Computed values

crystal; space group; system; functional; result; expt.
I-43d Bi4Ge3O12(110) on Fm-3m Ar(110); -; -; r²SCAN+rVV10; "interface separation energy 0.130 J m-2; minimum atom–atom distance between film and substrate 3.30 Å; dipole potential step across the interface 0.160 eV"; -
C16H19OP; Pc; -; r²SCAN+rVV10; average electron effective mass 2.40 m_e; -
cubic Th3N4; I-43d; -; r²SCAN; net spin moment 0.0 μB/atom; -
monoclinic C7H4O3Pb; P2_1/c; -; r²SCAN+rVV10; "mh at 18° to [001] 2.4 m_e; hole effective mass along b 3.9 m_e; hole effective mass at 18° from the normal to the bc plane 5.5 m_e"; -
tetragonal LaNiPN; P4/nmm; -; r²SCAN; "shear modulus G 88 GPa; modulus of elasticity 223 GPa"; -
In2SnO; P63/mmc; -; optPBE-vdW; volume 22 Å³ per atom; -
rhombohedral CsTmS2; R-3m; Tm-site Pr, in the growth that favours it most; r²SCAN+rVV10 with HSE06 band edges; energy of formation for net charge 0 with the electron chemical potential at the VBM 0.15 eV; -
Sc2Pt2In3Ga; Cm; -; r²SCAN; "elastic modulus c44 72.3 GPa; elastic modulus c55 53.7 GPa; elastic modulus c66 34.6 GPa; elastic modulus c15 -3.5 GPa; elastic modulus c25 1.0 GPa; elastic modulus c35 2.0 GPa"; -
BiRhRuO6; P312; -; r²SCAN; "calculated density 7.51 g/cm³; energy relative to the most stable decomposition products 41 meV per atom; cohesion energy 4.53 eV per atom; total DOS at the Fermi energy 0.51 per eV per atom"; -
triclinic Fe3Al2Si3; P-1; temperature: 300; Boltzmann equation in PET-MAD, on a structure that the potential relaxed and DFT didn't; "average lattice thermal conductivity at room temperature from the Boltzmann transport equation with a machine-learned potential 9.81 W/(m K); lattice contribution to the thermal conductivity at room temperature, maximum over all directions (Boltzmann transport, machine-learnt potential) 10.81 W/(m K); min. principal κL (300 K, BTE, MLIP) 8.84 W/(m K); max/min LTC anisotropy at room temperature (MLIP-BTE) 1.22; orientation-averaged phonon thermal conductivity at room temperature excluding phonon-isotope scattering (BTE with MLIP force constants) 9.89 W/(m K); average phonon linewidth-to-frequency ratio at room temperature from the Boltzmann transport equation with a machine-learned interatomic potential 0.85 %"; -
monoclinic SrFe3(P2O7)2; P2_1/c; (100) surface, top layer O (out of PO), then a half-occupied layer of Sr, P (out of PO) and O; r²SCAN+U; "energy of filled surface states above the top of the valence band 0.11 eV; surface LUMO depth below the bulk conduction band minimum 0.20 eV; half the trace of the surface stress tensor (tensile positive) 0.3 N/m"; -
rhombohedral ZnAg; R-3m; -; BEEF-vdW; volume 17 Å³ per atom; ZnAg (Pm-3m): volume = 15.72 Å³/atom (diffraction)